Calculated properties

Formula	Symmetry	Method	Remark	Result	experiment
amorphous 44.3SiO2-42CaO-13.6B2O3 (mol%)	-	r2SCAN+rVV10	a learned potential made the glass	longitudinal speed of sound 5.79 km s⁻¹; transverse elastic wave velocity 3.12 km s⁻¹	-
AlAs	-	revPBE+D3	-	longitudinal sound speed 5.87 km s⁻¹; speed of sound (shear) 3.28 km s⁻¹; characteristic Debye temperature Θ 382 K	longitudinal speed of sound 5.7 km/s (approximate, derived from GaAs/AlAs superlattice line frequencies with elastic model, along growth axis, Raman folded acoustic phonons), Debye temperature 417 K (cubic, 300 K)
amorphous Al67B33 oxynitride with 24% N	-	r2SCAN+rVV10	a learned potential made the glass	longitudinal speed of sound 7.80 km s⁻¹; transverse elastic wave velocity 4.26 km s⁻¹	-
amorphous 61.7SiO2-13B2O3-10.5La2O3-14.8SrO (mol%)	-	r2SCAN+rVV10	a learned potential made the glass	longitudinal speed of sound 4.78 km s⁻¹; transverse elastic wave velocity 2.68 km s⁻¹	-
trirutile CoSb2O6	-	r2SCAN	-	longitudinal sound speed 7.12 km s⁻¹; speed of sound (shear) 3.87 km s⁻¹; characteristic Debye temperature Θ 562 K	-
LaTi2Al20	Fd-3m, no. 227	rVV10	-	longitudinal sound speed 7.21 km s⁻¹; speed of sound (shear) 4.40 km s⁻¹; characteristic Debye temperature Θ 557 K	-
211 MAX phase Ti2AlC	-	optB86b-vdW	-	longitudinal sound speed 8.57 km s⁻¹; speed of sound (shear) 5.36 km s⁻¹; characteristic Debye temperature Θ 733 K	longitudinal speed of sound 8500 m/s (211 MAX phase), transverse speed of sound 5.423 km/s (polycrystal, resonant ultrasound spectroscopy), Debye temperature 732 K (polycrystal, from elastic constants, ultrasonic speeds of sound)
chalcopyrite CuInSe2	I-42d	revPBE+D3	-	longitudinal sound speed 3.92 km s⁻¹; speed of sound (shear) 1.87 km s⁻¹; characteristic Debye temperature Θ 214 K	longitudinal speed of sound 3.77 km/s (diamond-like, literature experiment), transverse speed of sound 2.1 km/s (diamond-like, literature experiment), Debye temperature 222 K (limit T to 0 K)
hexagonal WC	P-6m2	rVV10	-	longitudinal sound speed 6.95 km s⁻¹; speed of sound (shear) 4.23 km s⁻¹; characteristic Debye temperature Θ 628 K	longitudinal speed of sound 6655 m/s, or 6.655 km/s, transverse speed of sound 4.18 km/s (ultrasonic), Debye temperature 617 K (from elastic constants, per gram-atom of alloy)
YGG (Y3Ga5O12)	-	revPBE+D3	-	longitudinal sound speed 6.85 km s⁻¹; speed of sound (shear) 3.78 km s⁻¹; characteristic Debye temperature Θ 551 K	Debye temperature 584.5 K (garnet)